Within r²SCAN+rVV10, AlCdCuTe₃ [P222, #16] (spin polarisation off) is found to have a volume of 29 Å³/atom. Within SCAN+rVV10, Al₂AsP [R3̄m, #166] is found to have a volume of 22 Å³/atom. GeNi₅Ti [Immm, #71] was studied in r2SCAN, where its volume equals 11 Å³/atom. Br₆In₂NaTl₃ [C2/m, #12] was studied in r²SCAN+rVV10, where its volume equals 34 Å³/atom. AlIn₃Te₄ [I422, #97] was studied in HSE06, where its volume equals 31 Å³/atom. Ti5Fe4Ru [P4/mmm] was studied in r2SCAN, where its volume equals 13 Å³/atom. Within r2SCAN, Ag₆BaGe₂ [P4/mmm, #123] is found to have a volume of 21 Å³/atom. BiInO₃ (bismuth indate) [Pna2₁, #33] was studied in PET-MAD-S 1.6 (machine-learned potential), where its volume equals 14 Å³/atom. As measured, it has a volume of 13.99 Å³/atom (diffraction). Within PBEsol, In₂Se (indium(I) selenide) [Pnnm, #58] (at 4 gigapascals) is found to have a volume of 25 Å³/atom. Within r2SCAN, Ge₆N₁₁Y₃ [P4bm, #100] is found to have a volume of 13 Å³/atom. Ca₂CdIr₄Si₃ [P4̄m2, #115] was studied in SevenNet-l3i5 (machine-learned potential), where its volume equals 18 Å³/atom. AgRu₅Y₆ [Immm, #71] was studied in r2SCAN, where its volume equals 20 Å³/atom. alpha-N [Pa-3] was studied in HSE06+D3 (remark: doubtful: the pseudopotential, basis or grid may have caused an error), where its volume equals 21 Å³/atom. NbAg2 [Immm] was studied in PBEsol, where its volume equals 17 Å³/atom. Ca2NiPd3Sn4 [P-4m2] was studied in r2SCAN, where its volume equals 22 Å³/atom. Within r²SCAN+U, AgCu2MgO2(SeO4)2 [P1] is found to have a volume of 13 Å³/atom.